Computed values

DFT-r2SCAN run on melilite-type Sr2MgSi2O7 finished: pressure shift rate of the highest-frequency vibrational mode = 8.3 cm-1/GPa, Gruneisen parameter of the highest phonon mode = 0.78, lowest mode Grüneisen parameter γ_i, excluding modes below 50 cm-1 = 0.12, bulk modulus B = 95 GPa; vs lab value: bulk modulus 107 GPa (high-pressure synchrotron X-ray diffraction)
DFT-r2SCAN run on B2 YZn finished: pressure shift rate of the highest-frequency vibrational mode = 4.3 cm-1/GPa, Gruneisen parameter of the highest phonon mode = 1.90, lowest mode Grüneisen parameter γ_i, excluding modes below 50 cm-1 = 1.9, bulk modulus B = 65 GPa; vs lab value: bulk modulus 64.2 GPa (single crystal, from single-crystal elastic constants)
DFT-r2SCAN run on cubic BaZrO3 (Pm-3m) finished: pressure shift rate of the highest-frequency vibrational mode = 7.6 cm-1/GPa, Gruneisen parameter of the highest phonon mode = 2.50, lowest mode Grüneisen parameter γ_i, excluding modes below 50 cm-1 = -0.78, bulk modulus B = 163 GPa
DFT-r2SCAN run on CrMnAs (P4/nmm) finished: pressure shift rate of the highest-frequency vibrational mode = 4.8 cm-1/GPa, Gruneisen parameter of the highest phonon mode = 1.28, lowest mode Grüneisen parameter γ_i, excluding modes below 50 cm-1 = 1.1, bulk modulus B = 69 GPa
r²SCAN+rVV10 run on trigonal PbBi4Te7 (#164) finished: pressure shift rate of the highest-frequency vibrational mode = 2.5 cm-1/GPa, Gruneisen parameter of the highest phonon mode = 0.50, lowest mode Grüneisen parameter γ_i, excluding modes below 50 cm-1 = 0.1, bulk modulus B = 29 GPa
DFT-r2SCAN run on D03 Mn3Si finished: pressure shift rate of the highest-frequency vibrational mode = 3.3 cm-1/GPa, Gruneisen parameter of the highest phonon mode = 1.87, lowest mode Grüneisen parameter γ_i, excluding modes below 50 cm-1 = 1.44, bulk modulus B = 197 GPa
r²SCAN+U run on In3CrF6 (R-3) finished: pressure shift rate of the highest-frequency vibrational mode = 3.0 cm-1/GPa, Gruneisen parameter of the highest phonon mode = 0.15, lowest mode Grüneisen parameter γ_i, excluding modes below 50 cm-1 = -0.34, bulk modulus B = 25 GPa
DFT-r2SCAN run on S-phase MgCuAl2 finished: pressure shift rate of the highest-frequency vibrational mode = 5.4 cm-1/GPa, Gruneisen parameter of the highest phonon mode = 1.40, lowest mode Grüneisen parameter γ_i, excluding modes below 50 cm-1 = 1.21, bulk modulus B = 87 GPa
r²SCAN+U+rVV10 run on monoclinic VO(OH)2 (#15) finished: pressure shift rate of the highest-frequency vibrational mode = -48.4 cm-1/GPa, Gruneisen parameter of the highest phonon mode = -1.21, lowest mode Grüneisen parameter γ_i, excluding modes below 50 cm-1 = -1.71, bulk modulus B = 77 GPa
DFT-r2SCAN run on rhombohedral ZnO (#160) finished: pressure shift rate of the highest-frequency vibrational mode = 4.7 cm-1/GPa, Gruneisen parameter of the highest phonon mode = 1.26, lowest mode Grüneisen parameter γ_i, excluding modes below 50 cm-1 = -1.7, bulk modulus B = 150 GPa; vs lab value: ZnO (wurtzite, P63mc): bulk modulus 142.6 GPa (x-ray diffraction under pressure)
DFT-r2SCAN run on monoclinic Ba5SrO6 (#12) finished: pressure shift rate of the highest-frequency vibrational mode = 5.7 cm-1/GPa, Gruneisen parameter of the highest phonon mode = 1.11, lowest mode Grüneisen parameter γ_i, excluding modes below 50 cm-1 = 0.87, bulk modulus B = 78 GPa
r²SCAN+rVV10 run on trigonal Zr5Te6 (#164) finished: pressure shift rate of the highest-frequency vibrational mode = 3.0 cm-1/GPa, Gruneisen parameter of the highest phonon mode = 1.04, lowest mode Grüneisen parameter γ_i, excluding modes below 50 cm-1 = 0.7, bulk modulus B = 78 GPa
DFT-r2SCAN run on ScAlO3 perovskite finished: pressure shift rate of the highest-frequency vibrational mode = 4.3 cm-1/GPa, Gruneisen parameter of the highest phonon mode = 1.34, lowest mode Grüneisen parameter γ_i, excluding modes below 50 cm-1 = 0.88, bulk modulus B = 226 GPa; vs lab value: bulk modulus 218 GPa (GdFeO3-type perovskite, isothermal, from high-pressure compression)
r²SCAN+U run on Ca3Mn2O7 (Cmc21) finished: pressure shift rate of the highest-frequency vibrational mode = 8.8 cm-1/GPa, Gruneisen parameter of the highest phonon mode = 1.84, lowest mode Grüneisen parameter γ_i, excluding modes below 50 cm-1 = -0.1, bulk modulus B = 164 GPa
r²SCAN+rVV10 run on AgIn2AsSe2 (I-4m2) finished: pressure shift rate of the highest-frequency vibrational mode = 4.5 cm-1/GPa, Gruneisen parameter of the highest phonon mode = 1.12, lowest mode Grüneisen parameter γ_i, excluding modes below 50 cm-1 = 1.12, bulk modulus B = 56 GPa
DFT-r2SCAN run on tetragonal CaNi2Si2 (#139) finished: pressure shift rate of the highest-frequency vibrational mode = 4.3 cm-1/GPa, Gruneisen parameter of the highest phonon mode = 1.35, lowest mode Grüneisen parameter γ_i, excluding modes below 50 cm-1 = 1.19, bulk modulus B = 113 GPa
DFT-r2SCAN run on cubic Cu6SnO8 (#225) finished: pressure shift rate of the highest-frequency vibrational mode = 5.9 cm-1/GPa, Gruneisen parameter of the highest phonon mode = 1.51, lowest mode Grüneisen parameter γ_i, excluding modes below 50 cm-1 = -1.4, bulk modulus B = 151 GPa
r²SCAN+U run on cubic SrMn7O12 finished: pressure shift rate of the highest-frequency vibrational mode = 4.5 cm-1/GPa, Gruneisen parameter of the highest phonon mode = 1.52, lowest mode Grüneisen parameter γ_i, excluding modes below 50 cm-1 = -0.1, bulk modulus B = 196 GPa
DFT-r2SCAN run on tetragonal Sc2Ni2Sn (#127) finished: pressure shift rate of the highest-frequency vibrational mode = 3.2 cm-1/GPa, Gruneisen parameter of the highest phonon mode = 1.50, lowest mode Grüneisen parameter γ_i, excluding modes below 50 cm-1 = 1.0, bulk modulus B = 111 GPa
DFT-r2SCAN run on Chevrel-phase Mo3Se4 finished: pressure shift rate of the highest-frequency vibrational mode = 2.0 cm-1/GPa, Gruneisen parameter of the highest phonon mode = 0.22, lowest mode Grüneisen parameter γ_i, excluding modes below 50 cm-1 = -3.0, bulk modulus B = 33 GPa
DFT-r2SCAN run on monoclinic Cu2O(SeO3) finished: pressure shift rate of the highest-frequency vibrational mode = 0.9 cm-1/GPa, Gruneisen parameter of the highest phonon mode = 0.07, lowest mode Grüneisen parameter γ_i, excluding modes below 50 cm-1 = -0.3, bulk modulus B = 58 GPa; vs lab value: Cu2O(SeO3) (cubic, P213): bulk modulus 74.8 GPa (quoted from earlier high-pressure experiment)
DFT-r2SCAN run on orthorhombic Zr3Cu4Si4 (#71) finished: pressure shift rate of the highest-frequency vibrational mode = 4.4 cm-1/GPa, Gruneisen parameter of the highest phonon mode = 1.72, lowest mode Grüneisen parameter γ_i, excluding modes below 50 cm-1 = 1.3, bulk modulus B = 156 GPa
DFT-r2SCAN run on tetragonal Mo5B2P (#140) finished: pressure shift rate of the highest-frequency vibrational mode = 3.1 cm-1/GPa, Gruneisen parameter of the highest phonon mode = 1.48, lowest mode Grüneisen parameter γ_i, excluding modes below 50 cm-1 = 0.9, bulk modulus B = 289 GPa
DFT-r2SCAN run on tetragonal BaMnPF (#129) finished: pressure shift rate of the highest-frequency vibrational mode = 5.4 cm-1/GPa, Gruneisen parameter of the highest phonon mode = 0.97, lowest mode Grüneisen parameter γ_i, excluding modes below 50 cm-1 = 0.8, bulk modulus B = 57 GPa
DFT-r2SCAN run on rhombohedral VCo2Ni (#166) finished: pressure shift rate of the highest-frequency vibrational mode = 3.3 cm-1/GPa, Gruneisen parameter of the highest phonon mode = 2.08, lowest mode Grüneisen parameter γ_i, excluding modes below 50 cm-1 = 1.38, bulk modulus B = 202 GPa
DFT-r2SCAN run on tetragonal Nb3B2 (#127) finished: pressure shift rate of the highest-frequency vibrational mode = 4.4 cm-1/GPa, Gruneisen parameter of the highest phonon mode = 1.67, lowest mode Grüneisen parameter γ_i, excluding modes below 50 cm-1 = 1.08, bulk modulus B = 243 GPa
DFT-r2SCAN run on tetragonal Pr2Ti2O5S2 (#139) finished: pressure shift rate of the highest-frequency vibrational mode = 7.8 cm-1/GPa, Gruneisen parameter of the highest phonon mode = 1.14, lowest mode Grüneisen parameter γ_i, excluding modes below 50 cm-1 = -0.18, bulk modulus B = 130 GPa
DFT-r2SCAN run on C15 SrAl2 finished: pressure shift rate of the highest-frequency vibrational mode = 12.6 cm-1/GPa, Gruneisen parameter of the highest phonon mode = 2.27, lowest mode Grüneisen parameter γ_i, excluding modes below 50 cm-1 = 1.07, bulk modulus B = 52 GPa